First-principles data

formula & symmetry & case & functional & result & lab value \\
\hline
TiAg3 & P4/nmm & - & r2SCAN meta-GGA & lattice parameter a 2.884 Å; lattice parameter c 16.57 Å; mass density 8.953 g/cm^3; nearest-neighbor distance averaged over all atoms 2.860 Å & - \\
monoclinic Ga$_{2}$Al$_{3}$P$_{3}$Sb$_{2}$ & Cm & Mg$_{Ga}$ center (site 1 of 2), 1/6 substitution & r2SCAN meta-GGA & lattice parameter a 13.56 Å; lattice parameter b 4.008 Å; lattice parameter c 10.02 Å; ⟨d$_{NN}$⟩ (dopant site, 4-fold coordination) 2.575 Å; volume change per atom 0.873 % & - \\
tetragonal RuNi$_{8}$ & I4/mmm & - & r2SCAN meta-GGA & lattice parameter a 7.473 Å; lattice parameter c 3.543 Å; mass density 9.579 g/cm^3; nearest-neighbor distance averaged over all atoms 2.471 Å & - \\
orthorhombic CuIr$_{3}$ & Cmmm & -1.2% strain applied along the [100] axis & GGA-PBEsol & lattice parameter a 5.250 Å; lattice parameter b 7.707 Å; lattice parameter c 2.673 Å; mass density 19.66 g/cm^3; nearest-neighbor distance averaged over all atoms 2.625 Å; shortest Cu–neighbor distance in the first coordination shell 2.625 Å & - \\
cubic Zr$_{6}$AuSn & Pm-3 & - & r2SCAN meta-GGA & lattice parameter a 5.563 Å; mass density 8.325 g/cm^3; nearest-neighbor distance averaged over all atoms 2.818 Å & - \\
BaZnBi2 & I4/mmm & - & r2SCAN meta-GGA & lattice parameter a 4.635 Å; lattice parameter c 24.13 Å; mass density 7.952 g/cm^3; nearest-neighbor distance averaged over all atoms 3.147 Å & a = 4.855, c = 21.983 Å (tetragonal, SrMnBi2-type, powder X-ray diffraction), density 7.98 g/cm³ (SrZnBi2 type, single crystal, X-ray density, X-ray diffraction) \\
rhombohedral Nb$_{2}$Cr$_{3}$Al & R-3m & In$_{Al}$ center, 1/4 substitution & r2SCAN meta-GGA & lattice parameter a 4.834 Å; lattice parameter c 12.79 Å; ⟨d$_{NN}$⟩ (dopant site, 12-fold coordination) 2.747 Å; volume change per atom 1.844 % & - \\
orthorhombic Ba$_{2}$Si & Pnma & P$_{Si}$ center, 1/8 substitution & r2SCAN meta-GGA & lattice parameter a 8.408 Å; lattice parameter b 5.370 Å; lattice parameter c 10.13 Å; ⟨d$_{NN}$⟩ (dopant site, 9-fold coordination) 3.563 Å; volume change per atom -1.342 % & - \\
trigonal Ru$_{3}$Ir & P3m1 & -3.6% (0001) biaxial strain & GGA-PBEsol & lattice parameter a 2.603 Å; lattice parameter c 26.18 Å; mass density 16.06 g/cm^3; nearest-neighbor distance averaged over all atoms 2.601 Å; shortest Ru–neighbor distance in the first coordination shell 2.593 Å; longest Ru–neighbour distance in the first coordination sphere 2.688 Å & - \\
rhombohedral CaB$_{2}$HfO$_{6}$ & R-3c & -2.4% (0001) biaxial strain & r2SCAN meta-GGA & lattice parameter a 4.784 Å; lattice parameter c 33.52 Å; mass density 5.041 g/cm^3; nearest-neighbor distance averaged over all atoms 1.538 Å; shortest B–neighbor distance in the first coordination shell 1.369 Å; longest B–neighbour distance in the first coordination sphere 1.369 Å & - \\
alpha-K$_{2}$Hg$_{3}$Sn$_{2}$S$_{8}$ & - & - & r2SCAN meta-GGA & lattice parameter a 19.793 Å; lattice parameter b 10.038 Å; lattice parameter c 8.543 Å & a = 19.563, b = 9.853, c = 8.467 Å (single crystal, single-crystal X-ray diffraction, on the paper's own axes) \\
trigonal Cd$_{2}$Al$_{2}$Se$_{3}$Te$_{2}$ & P-3m1 & - & HSE06+D3 & lattice parameter a 4.111 Å; lattice parameter c 16.80 Å; mass density 5.204 g/cm^3; nearest-neighbor distance averaged over all atoms 2.546 Å; shortest Al–neighbor distance in the first coordination shell 2.296 Å; longest Al–neighbour distance in the first coordination sphere 2.296 Å & - \\
VPt4Se8Te2 & P3m1 & - & rVV10 & lattice parameter a 3.837 Å; lattice parameter c 26.87 Å; mass density 8.328 g/cm^3; nearest-neighbor distance averaged over all atoms 2.597 Å & - \\
tetragonal Cd$_{3}$Mg$_{2}$SeTe$_{4}$ & I-4m2 & external pressure of 1 GPa & r2SCAN meta-GGA & lattice parameter a 4.533 Å; lattice parameter c 31.39 Å; mass density 5.022 g/cm^3; nearest-neighbor distance averaged over all atoms 2.739 Å; shortest Se–neighbor distance in the first coordination shell 2.607 Å; longest Se–neighbour distance in the first coordination sphere 2.607 Å & - \\
tetragonal ScTiNi$_{2}$ & P4/mmm & - & r2SCAN meta-GGA & lattice parameter a 3.030 Å; lattice parameter c 6.348 Å; mass density 5.989 g/cm^3; nearest-neighbor distance averaged over all atoms 2.602 Å & - \\
monoclinic AlB$_{5}$N$_{6}$ & C2 & Ge$_{B}$ center (site 2 of 3), 1/20 substitution & r2SCAN meta-GGA & lattice parameter a 8.441 Å; lattice parameter b 3.804 Å; lattice parameter c 5.331 Å; ⟨d$_{NN}$⟩ (dopant site, 4-fold coordination) 1.845 Å; volume change per atom 3.073 % & - \\